Computed values

GaCaLiN2 (P21/c, No. 14) was studied in r²SCAN, where its gap slope with pressure equals 52.6 meV/GPa, its calculated gap slope with log volume equals -6.04 eV, its calculated least direct gap slope with log volume equals -6.04 eV and its hydrostatic bulk modulus equals 115 GPa.
Ti6ON2 (P-31m, No. 162) was studied in r2SCAN with the coupling to phonons, where its Sommerfeld coefficient γ in r2SCAN, with any correction for spin-orbit coupling equals 17.86 mJ/(mol K²).
RhRuSrSb2 (I-4m2, No. 119) was studied in r²SCAN, where its quadrupole coupling size (Sb) equals 141 MHz and its highest NQR line (Sb) equals 39.9 MHz.
AlGaIr2Co2Hf2 (P-4m2, No. 115) was studied in r²SCAN, where its volume equals 14.8 Å³/atom.
Within r2SCAN+rVV10, RbCuMnSe2 (I-4m2) is found to have a largest atomic moment of 4.08 μB, a magnetisation of 0.00 T and a lead of parallel spins over the best other order of -133 meV per magnetic atom.
BiCoSc3 (P21/m, No. 11) was studied in r²SCAN, where its elastic constant (C44) equals 39.5 GPa, its elastic constant (C55) equals 33.8 GPa, its elastic constant (C66) equals 38.6 GPa, its elastic constant (C15) equals -10.4 GPa, its elastic constant (C25) equals 3.6 GPa and its elastic constant (C35) equals -9.1 GPa.
Within HSE, LaMnSe3 (Pnma) is found to have a calculated band gap of 0.00 eV.
Be9NbTa2 (R-3m, No. 166) was studied in r²SCAN, where its quadrupole coupling size (Nb) equals 36.4 MHz and its highest NQR line (Nb) equals 6.07 MHz.
Within r2SCAN+U shifted to the HSE06 gap, TiURa2O6 (I4/mmm, No. 139) is found to have a refractive index at long wavelengths of 2.15, an electronic permittivity of 4.64, a refractive index at 589 nm of 2.29, a birefringence at long wavelengths of 0.077, a birefringence at 589 nm of 0.205 and an onset of direct absorption at 1 per μm of 2.31 eV.
AuPbSb (P63mc) was studied in r2SCAN+rVV10, where its wavelength (dip in reflectance) equals 470 nm and its reflectance (dip in reflectance) equals 58 %.
Within r2SCAN with HSE06 band edges, Al2O3 with a largely disordered CrY overlayer (remark: a learned potential made the glass; doubtful) is found to have a hole barrier of 5.297 eV.
Within r2SCAN+rVV10, CeSbTe (Pnma, No. 62) is found to have a volume of 30.0 Å³/atom. Measurements on it find a volume of 30.15 Å³/atom (diffraction).
Within HSE, Be on Ga's site next to Si on Ga's site in zinc-blende GaAs (F-43m) is found to have a binding energy (positive if they attract) (Be_Ga(-1) + Si_Ga(+1) → Be_Ga–Si_Ga(0)) of 0.28 eV.
Within r²SCAN, Ti4PdHg (P4/mmm) (on the lattice of Zr4PdHg) (remark: without LO-TO splitting) is found to have a highest zone-center phonon frequency of 224 cm-1.
The (1 0 3) surface of BiOSe (I4/mmm, No. 139) (terminated by OSe over 2 Bi, from the bulk band edges) was studied in HSE, where its surface ionization energy equals 5.24 eV.
Within r²SCAN, CdMgGe2P4 (I-4, No. 82) is found to have a bulk modulus of 73 GPa.
cubic diamond (C) was studied in OFR2, where its isotropic shear modulus equals 515 GPa, its isotropic Young's modulus equals 1107 GPa, its isotropic Poisson's ratio equals 0.0738, its elastic constant C11 equals 1046 GPa, its elastic constant C12 equals 126 GPa and its elastic constant C13 equals 126 GPa. Experimentally, it has a shear modulus of 533.4 GPa (diamond, isotropic average), a Young's modulus of 1000 GPa (diamond), a Poisson's ratio of 0.07 (diamond, CVD), a C11 of 1100 GPa (diamond) and a C12 of 125 GPa (cubic, single crystal).
Within r²SCAN, CuPd3Y4 (Pmm2, No. 25) is found to have a plasma frequency of 4.15 eV, a rms Fermi velocity of 4.75 ×10⁵ m/s, a resistivity times mean free path of 14.7 ×10⁻¹⁶ Ω m², a lowest plasma frequency of 3.11 eV, a highest plasma frequency of 4.97 eV and a resistivity times mean free path along best axis of 10.7 ×10⁻¹⁶ Ω m².
Within r²SCAN, the (0 0 1) surface of Sr5O4 (I4/m, No. 87) (d_slab = 10.4 Å) is found to have a mean distance to the nearest neighbour of 2.493 Å, a distance between the film's outermost nuclei of 7.980 Å and a shortest distance between two atoms of 2.451 Å.
NaCePu2Se4 (P2/m) was studied in r2SCAN+rVV10, where its electrons per atom (filled shells, Ce 5d) equals 1.9, its electrons per atom (filled shells, Ce 4f) equals 1.2, its band centre from the Fermi level (filled shells, Ce 4f) equals -0.69 eV, its electrons per atom (filled shells, Pu 6d) equals 2.0, its electrons per atom (filled shells, Pu 5f) equals 5.5 and its band centre from the Fermi level (filled shells, Pu 5f) equals -0.86 eV.
Within r2SCAN+rVV10, At2Br (C2, No. 5) is found to have a field gradient Vzz (Br) of -39.7 ×10²¹ V/m², a field gradient's asymmetry (Br) of 0.96, a quadrupole coupling size (Br) of 296 MHz and a highest NQR line (Br) of 169 MHz.
SnScCuSe3 (Cmcm, No. 63) was studied in r²SCAN, where its electrons per atom (filled shells, Cu 3d) equals 9.7, its band centre from the valence band top (filled shells, Cu 3d) equals -2.31 eV, its electrons per atom (filled shells, Sc 3d) equals 1.7, its electrons per atom (filled shells, Sn 5s) equals 1.9, its band centre from the valence band top (filled shells, Sn 5s) equals -6.11 eV and its electrons per atom (filled shells, Sn 5p) equals 1.6.
Within r2SCAN+U+rVV10, MoHg3F6 (C2/m, No. 12) is found to have a volume of 16.3 Å³/atom.
Ir5Hf4Mg (P4/mmm, No. 123) was studied in r²SCAN, where its calculated band gap with spin-orbit coupling equals 0.00 eV.
Ag2LiNaCl6 (C2/c, No. 15) was studied in r2SCAN+rVV10, where its electrons per atom (filled shells, Ag 4d) equals 9.5, its band centre from the Fermi level (filled shells, Ag 4d) equals -3.26 eV, its electrons per atom (filled shells, Cl 3p) equals 5.5 and its band centre from the Fermi level (filled shells, Cl 3p) equals -2.07 eV.
Within r²SCAN, NiCoPd2Te6 (R3) is found to have a formation energy of -0.19 eV/atom.
Re2P (Pnma, No. 62) was studied in MS2, where its elastic constant C33 equals 544 GPa, its elastic constant C44 equals 231 GPa and its elastic constant C66 equals 194 GPa.
Si7C (Pm, No. 6) was studied in r²SCAN, where its mean distance from the Si site to its first shell of neighbours equals 2.257 Å.
Within r²SCAN, Ga6RuGd2 (Fm-3m, No. 225) is found to have a states at the Fermi level per eV per atom of its element (Gd 5d) of 0.59, a states at the Fermi level per eV per atom of its element (Gd 4f) of 0.056, a states at the Fermi level per eV per atom of its element (Ru 4d) of 1.55, a states at the Fermi level per eV per atom of its element (Ga 4s) of 0.039 and a states at the Fermi level per eV per atom of its element (Ga 4p) of 0.26.
MoKCs2F6 (Fm-3m, No. 225) was studied in GW (G0W0@r2SCAN), where its calculated least direct gap equals 6.08 eV, its calculated band gap with spin-orbit coupling equals 5.91 eV, its distance between the two spins' valence tops equals 4.70 eV, its distance between the two spins' conduction bottoms equals 0.11 eV, its quasiparticle weight at valence top equals 0.82 and its quasiparticle weight at conduction bottom equals 0.88.
Within r²SCAN, RaAlBO3F2 (P63/m, No. 176) is found to have a mean electron effective mass of 0.42 m_e.
Within r²SCAN, Sn2AgCa (P4/mmm, No. 123) is found to have a field gradient Vzz (Sn) of 15.1 ×10²¹ V/m² and a field gradient's asymmetry (Sn) of 0.47.